At the r2SCAN meta-GGA level, the crystalline OsTi/a-Al2O3 interface (remark: a learned potential made the glass; this method failed its lab check) shows an effective work function of 4.208 eV. At the r2SCAN+rVV10 level, Bi3Ca4La2O2 (No. 139) shows a bulk modulus of 55 GPa. At the r2SCANh level, beta-CN2Sr (geometry optimized with r2SCAN) shows a calculated band gap of 4.21 eV. At the r2SCAN meta-GGA level, LaYO3 (P21/m) (at 300 K) shows a cubic forces at classical thermal displacements percent of harmonic of 14, a four phonon percent of heat carrying phonons scattering of 5 and a tunnelling percent of conductivity of 4. According to r2SCAN+rVV10, BiCl6KLi2 (No. 148) has a field gradient Vzz (K) of -1.48 ×10²¹ V/m², a field gradient's asymmetry (K) of 0.00, a quadrupole coupling size (K) of 2.16 MHz, a highest NQR line (K) of 1.08 MHz, a field gradient Vzz (Li) of 0.00 ×10²¹ V/m² and a field gradient Vzz (Bi) of 3.88 ×10²¹ V/m². According to DFT (PBEsol), Cl2CuNNa4 (No. 71) has a lowest optical phonon at the zone centre (negative if imaginary) of 67.31 cm⁻¹. According to r2SCAN+rVV10, Rb2AgGdCl6 (Fm-3m) has an energy above hull of 42 meV/atom, a cohesive energy of 3.84 eV/atom and a density of 3.61 g/cm³. According to r2SCAN+rVV10 and r2SCAN, CdHgS2 (No. 31) (remark: signs depend on the cell's orientation) has a piezoelectric strain coefficient (d15) of 25.0 pC/N, a piezoelectric strain coefficient (d24) of 23.5 pC/N, a piezoelectric strain coefficient (d31) of 8.5 pC/N, a piezoelectric strain coefficient (d32) of 7.1 pC/N and a piezoelectric strain coefficient (d33) of -14.6 pC/N. According to r2SCAN meta-GGA, Sc4Zr2Sn3C3 (C2/c) has a mean Bader charge (Sc) of 1.61 e, a mean Bader charge (Zr) of 1.69 e, a mean Bader charge (Sn) of -1.04 e and a mean Bader charge (C) of -2.24 e. At the DFT-LDA level, Al3CoTa2 (No. 166) (under 7.5 GPa pressure) shows a density of states within about 0.2 eV of the Fermi level of 0.740 states/eV per atom. At the r2SCAN meta-GGA level, B4IrLa2Rh4 (No. 69) shows a mean Bader charge (La) of 1.57 e, a mean Bader charge (Rh) of -0.44 e, a mean Bader charge (Ir) of -0.85 e and a mean Bader charge (B) of -0.13 e. At the r2SCAN+U level, B2BiFeO6 (No. 148) (600 K) shows a lattice thermal conductivity of 2.7 W/(m K), an isotopically pure lattice thermal conductivity of 2.7 W/(m K), a lattice thermal conductivity in 100 nm grains of 2.3 W/(m K), a lattice thermal diffusivity of 0.83 mm²/s, an isochoric heat capacity of 3.27 MJ/(m³ K) and a heat capacity weighted anharmonic linewidth percent of frequency of 5.2. At the r2SCAN+U level, Co3(C2O4)(SeO3)2 (C2/m) shows a distance to the next valence band of its spin of 0.14 eV. According to r2SCAN+rVV10, glassy Si0.94B0.06O1.97 (remark: a learned potential made the glass) has a density of 2.211 g/cm³, a Young's modulus of 64.072 GPa, a mean coordination of the cations of 3.941, a mean bond length of 1.609 Å and a formation energy of -2.944 eV/atom. At the MACE-MPA-0 (machine-learned potential) level, B2O3S3SrZr (No. 1) shows a lowest optical phonon at the zone centre (negative if imaginary) of 82.40 cm⁻¹. At the r2SCAN meta-GGA level, Nb3O10Sr4 (No. 139) shows a shear modulus of 77.8 GPa, a Young's modulus of 202 GPa, a Poisson ratio of 0.30, a density of 5.61 g/cm³, a hydrostatic bulk modulus of 164 GPa and a universal anisotropy index of 0.49. According to HSE06 with spin-orbit coupling, on the junction's k-mesh, Mg4HgS5 (R3m) has a calculated band gap of the junction's crystal, with spin-orbit coupling of 2.27 eV. At the r2SCAN+SOC level, Sr2BiNbO6 (Pn-3) shows a valence spin splitting of 0.00 meV, a valence spin splitting coefficient α of 0.00 eV Å, a conduction spin splitting of 0.00 meV and a conduction spin splitting coefficient α of 0.00 eV Å. At the r2SCAN meta-GGA level, Sr4Ga3Si (Pmm2) shows an elastic constant (C44) of 23.8 GPa, an elastic constant (C55) of 23.9 GPa and an elastic constant (C66) of 31.8 GPa. According to r2SCAN meta-GGA, CrMn2SSe3 (No. 8) has a bulk modulus of 58 GPa. In experiments on Ba2MgMoO6 (Fm-3m), the band gap is 2.7 eV (powder, diffuse reflectance). According to HSE06 hybrid DFT, Ba2MgMoO6 (Fm-3m) has a calculated smallest direct gap of 3.616 eV. According to r2SCAN meta-GGA, the largely disordered AlCu/a-ZrO2 interface, with 4.5 O/nm² at the interface (remark: a learned potential made the glass; this method failed its lab check) has an effective work function of 3.622 eV. At the r2SCAN meta-GGA level, As2BaO11Ta2 (No. 166) shows a bulk over shear modulus of 1.64, a longitudinal sound speed of 5.22 km/s, a transverse sound speed of 3.03 km/s, a mean sound speed of 3.36 km/s, a Debye temperature of 401 K and a minimum lattice thermal conductivity of 1.0 W/(m K). According to PBEsol+DMFT at 600 K with a fixed double counting, Ti3P-type Nb3Si (P42/n) has a magnetic ions' share of the states at the poorer edge of the gap by DMFT, taken as 0 if there is no gap or a wide band sets it of 0.00 %. At the PET-OMAD-S+D3(BJ) (machine-learned potential) level, Cs4Se5Te (No. 8) shows a bulk modulus of 20 GPa. According to r2SCAN meta-GGA, B2AsP (P-4m2) (at 300 K) has a lattice thermal conductivity (a) of 440 W/(m K), a lattice thermal conductivity (b) of 440 W/(m K) and a lattice thermal conductivity (c) of 330 W/(m K). According to r2SCAN+rVV10, BiNa2Se4Tl (No. 10) has a field gradient Vzz (Tl) of 3.57 ×10²¹ V/m², a field gradient's asymmetry (Tl) of 0.65, a field gradient Vzz (Bi) of 3.19 ×10²¹ V/m², a field gradient's asymmetry (Bi) of 0.26, a quadrupole coupling size (Bi) of 32.5 MHz and a highest NQR line (Bi) of 5.39 MHz. According to r2SCAN+U, FeO5PbPu (No. 15) has an energy above hull of 98 meV/atom, a density of 7.85 g/cm³ and a formation energy with spin-orbit coupling of -2.189 eV/atom. According to DFT (PBEsol), Cd3S4Te2Zn3 (No. 156) has a lowest optical phonon at the zone centre (negative if imaginary) of 23.17 cm⁻¹, a mean lattice thermal conductivity at 300 K of 6.044 W/(m K), a lattice thermal conductivity across the c axis at 300 K of 6.832 W/(m K) and a mean lattice thermal conductivity at 300 K with a single isotope of each element of 6.231 W/(m K). At the r2SCAN meta-GGA level, Co6GaMn5 (No. 65) shows a states at the Fermi level per eV per atom of its element (Mn 3d) of 0.57, a states at the Fermi level per eV per atom of its element (Co 3d) of 0.57, a states at the Fermi level per eV per atom of its element (Ga 4s) of 0.023 and a states at the Fermi level per eV per atom of its element (Ga 4p) of 0.15. At the r2SCAN+rVV10 level, SnSeS (C2/m) shows an isochoric specific heat at 298 K of 0.304 J/(g K). At the HSE06+SOC level, PdBr2 (C2/c) shows a undoped Seebeck coefficient (best conducting, 900 K) of -907 μV/K, a undoped Seebeck coefficient (second, 900 K) of -763 μV/K and a undoped Seebeck coefficient (third, 900 K) of 560 μV/K.